As measured, CrKSe2 (R-3m) has a saturation moment per atom of 0.6825 μB (in a saturating field, 2 K, vibrating-sample magnetometry). According to r2SCAN, CrKSe$_{2}$ (R$\bar{3}$m, no. 166) has a magnetisation of 0.37 T. At the r2SCAN+rVV10 with HSE06 band edges level, N on O's site in stibioclaudetite (SbAsO3) (P21/c) (site 4e at 0.35 0.64 0.45) (remark: further charges may be stable) shows an emission width at 300 K (electron capture at charge 0) of 0.52 eV. According to r2SCAN+rVV10 with HSE06 band edges, the hexagonal MoS$_{2}$(0001)/hexagonal PbI$_{2}$(0001) [4H polytype] heterojunction has a valence offset (film less substrate) of 1.02 eV. At the r2SCAN level, GaIr$_{4}$Y$_{2}$Ge$_{3}$ (P$\bar{4}$m2, no. 115) shows an elastic constant (C11) of 212 GPa, an elastic constant (C12) of 158 GPa, an elastic constant (C13) of 145 GPa, an elastic constant (C33) of 239 GPa, an elastic constant (C44) of 47.6 GPa and an elastic constant (C66) of 56.8 GPa. According to r2SCAN, VCrMgS$_{4}$ (Imma, no. 74) has an electrons per atom (filled shells, Cr 3d) of 4.6, a band centre from the valence band top (filled shells, Cr 3d) of -2.42 eV, an electrons per atom (filled shells, V 3d) of 3.5, a band centre from the valence band top (filled shells, V 3d) of -1.94 eV, an electrons per atom (filled shells, S 3p) of 4.9 and a band centre from the valence band top (filled shells, S 3p) of -3.22 eV. At the r2SCAN level, Pt$_{3}$Rh$_{4}$Fe$_{2}$ (P$\bar{1}$, no. 2) shows a volume of 14 Å³/atom. According to r2SCAN+rVV10, C$_{10}$H$_{7}$BrClNO (P$\bar{1}$, no. 2) has a field gradient Vzz (Cl) of 34.5 ×10²¹ V/m², a field gradient's asymmetry (Cl) of 0.14, a quadrupole coupling size (Cl) of 68.2 MHz and a highest NQR line (Cl) of 34.2 MHz. At the r2SCAN level, BaCa2Au6 (Immm) shows a formation energy of -0.7 eV/atom. According to r2SCAN, AlGa$_{2}$Nb (I$\bar{4}$m2, no. 119) has a plasma energy of 2.0 eV, a root mean square Fermi speed of 0.44 ×10⁶ m/s, a coupling weighted logarithmic mean phonon energy of 22 meV, a coupling weighted root mean square phonon energy of 27 meV, a lambda times mean square phonon energy of 59 meV² and a phonon energy below which half of lambda lies of 26 meV. According to r2SCAN+rVV10, germanous oxide (C2/m, no. 12) (no spin) has a density of 4.64 g/cm³ and a cohesive energy of 4.66 eV/atom. According to r2SCAN, GaMgSr$_{2}$ (P4/mmm, no. 123) has a plasma frequency of 4.34 eV, a rms Fermi velocity of 6.00 ×10⁵ m/s, a resistivity times mean free path of 17.4 ×10⁻¹⁶ Ω m², a lowest plasma frequency of 3.69 eV, a highest plasma frequency of 4.63 eV and a resistivity times mean free path along best axis of 15.0 ×10⁻¹⁶ Ω m². According to r2SCAN, GaNiLa$_{3}$S$_{7}$ (P6$_{3}$, no. 173) has a volume of 23 Å³/atom. At the r2SCAN level, monoclinic cobalt diarsenide shows a bulk over shear modulus of 1.35, a longitudinal sound speed of 6.11 km/s, a transverse sound speed of 3.72 km/s, a mean sound speed of 4.11 km/s, a Debye temperature of 493 K and a minimum lattice thermal conductivity of 1.2 W/(m K). At the LDA level, a neutral O interstitial in KCdN3O6 (R3) (33-atom cell) shows a calculated widest gap near the Fermi level of 2.014 eV and a calculated gap between filled and empty levels of 2.014 eV. According to r2SCAN, Gd2CuO4 (Cmce) (at 300 K) has a lattice thermal conductivity of 6.9 W/(m K), an isotopically pure lattice thermal conductivity of 7.0 W/(m K), a lattice thermal conductivity in 100 nm grains of 5.3 W/(m K), a lattice thermal diffusivity of 2.6 mm²/s, an isochoric heat capacity of 2.66 MJ/(m³ K) and a heat capacity weighted anharmonic linewidth percent of frequency of 2.4. At the r2SCAN level, InPdSb (P4$_{2}$/mmc, no. 131) shows an elastic constant (C11) of 114 GPa, an elastic constant (C12) of 71.6 GPa, an elastic constant (C13) of 75.5 GPa, an elastic constant (C33) of 126 GPa, an elastic constant (C44) of 22.0 GPa and an elastic constant (C66) of 29.7 GPa.